How well do first-principles methods describe 1T-ZrTe2?

Cohesive energy. Calculations give 4.48 eV/atom with r²SCAN, 4.57 eV/atom with GGA-PBE, 4.72 eV/atom with r2SCAN+rVV10 and 4.47 eV/atom with the RPA on formation and cohesion (on r2SCAN's orbitals). Experiment gives 4.58 eV per atom (heats of formation).

Formation energy. Calculations give -0.843 eV/atom with rVV10, -0.869 eV/atom with BEEF-vdW, -0.898 eV/atom with optB86b-vdW, -0.892 eV/atom with GGA-PBE, -1.057 eV/atom with r2SCAN+rVV10, -1.064 eV/atom with r2SCAN+D4, -1.062 eV/atom with r2SCAN+D3(BJ), -0.895 eV/atom with rev-vdW-DF2, -1.066 eV/atom with r²SCAN and -0.91 eV/atom with LDA. In the lab it is -294.1 kJ/mol, or -1.016 eV/atom (formation enthalpy, powder, 298.15 K, fluorine combustion calorimetry).

Heat capacity at 300 K. Calculations give 74.1 J/(K mol ZrTe2) with r2SCAN+rVV10. Experiment gives 74.1 J/(mol K) (heat capacity, 298.15 K, low-temperature calorimetry).